Calculated properties

r²SCAN gives Ti$_{2}$Ni$_{2}$Pt (P4/mbm, tetragonal) a L* of 77, a CIE a* of 0.00, a CIE b* of -4 and a chroma in the CIE L*a*b* colour space of 4. HSE06+SOC predicts that conduction-band electrons in LaAuO$_{3}$ (Pbcm, orthorhombic) has a thermoelectric power (TEP) at 600 K with doping of 1e+18 per cubic centimetre of -743 μV/K, a thermoelectric power (TEP) at 600 K with doping of 1e+19 per cubic centimetre of -545 μV/K, a thermoelectric power (TEP) at 600 K with doping of 1e+20 per cubic centimetre of -347 μV/K and a thermoelectric power (TEP) at 600 K with doping of 1e+21 per cubic centimetre of -159 μV/K. r2SCAN+SOC gives Rb$_{2}$SiAs$_{2}$ (Ibam, orthorhombic) a SOC-induced valence-band spin splitting of 0.00 meV, a valence-band linear Rashba/Dresselhaus spin-splitting coefficient of 0.00 eV Å, a conduction-band spin splitting Δ$_{c}$ of 0.00 meV and a linear spin-splitting coefficient of the conduction band of 0.00 eV Å. r²SCAN gives YPtSb (F$\bar{4}$3m, cubic) a max. principal κ$_{L}$ (300 K, BTE, r2SCAN) of 4.18 W m⁻¹ K⁻¹ and a lattice thermal conductivity enhancement on isotopic purification at 300 K (r2SCAN) of 0.3 %. r²SCAN gives V$_{2}$GaSn (P4/nmm, tetragonal) a mass density of 7.21 g/cm3, an energy above the convex hull of competing phases of 152 meV per atom, an E$_{coh}$ per atom of 3.92 eV/atom and a DOS at the Fermi level of 0.35 per eV per atom. r²SCAN gives NbRhSi (Pnma, orthorhombic) a mean E$_{vac}$ for a set of vacancies of 2.75 eV. HSE06+D3(BJ) gives CuSeO$_{3}$ (P$\bar{1}$, triclinic) (on the lattice of AgSeO3) a largest on-site spin moment of 0.726 μB. Measurements on unstrained CuSeO3 (monoclinic, P21/c) find an ordered moment of 0.73 μB (for Cu, 1.5 K, neutron diffraction). r²SCAN predicts that YbBi$_{2}$O$_{4}$Cl (P4/mmm, tetragonal) has a mean Yb Bader volume of 12.0 Å^3, a mean Bi Bader volume of 19.8 Å^3, a mean O Bader volume of 13.0 Å^3 and a mean Cl Bader volume of 28.1 Å^3. r²SCAN gives FeNiAs4 (P2/m) a volume per atom of 15.7 A^3/atom. r2SCAN+rVV10 predicts that C$_{2}$HAgN$_{4}$O$_{2}$ (P2$_{1}$/c, monoclinic) has a C$_{11}$ of 27.8 GPa, a C$_{12}$ of 15.3 GPa, a C$_{13}$ of 12.6 GPa, a C$_{22}$ of 75.2 GPa, a C$_{23}$ of 39.0 GPa and a C$_{33}$ of 62.7 GPa. r2SCAN+rVV10 predicts that C15H9ClO (P21) has an E_above_hull of 230 meV per atom, an E$_{coh}$ per atom of 5.45 eV/atom and a mass density of 1.52 g/cm3. r²SCAN predicts that Cs(Cl$_{2}$)(NO$_{3}$)$_{2}$ (P$\bar{1}$, triclinic) has a magnetization of 0.055 T and a spin polarization ratio at the Fermi level of -100 %. r²SCAN gives migration of the sulfur interstitial in rhombohedral LaAlO$_{3}$ (+2 charge state) a migration energy barrier along the [1 2 $\bar{1}$] direction of 1.75 eV and an upper bound to the energy barrier for migration in three dimensions of 1.79 eV. r²SCAN predicts that Sr4LaO(BO3)3 (Cm) has an E_above_hull of 9 meV per atom, an E$_{coh}$ per atom of 6.39 eV/atom and a mass density of 4.31 g/cm3. r²SCAN gives BaIn(BF$_{4}$)F$_{2}$ (P1, triclinic) an average net Bader charge per Ba atom of 1.75 e, an average net Bader charge per In atom of 0.90 e, an average net Bader charge per B atom of 2.52 e and an average net Bader charge per F atom of -0.86 e. r²SCAN gives the (110) surface of Mg3Cr2Al18 (Fd-3m) (ending in 5 Al over 2 Al and, on the other side, ending in Mg2CrAl4 over 5 Al) a mean specific surface energy of 1.20 J/m² and a half the trace of the mean surface stress tensor (tensile positive) of 1.3 N/m.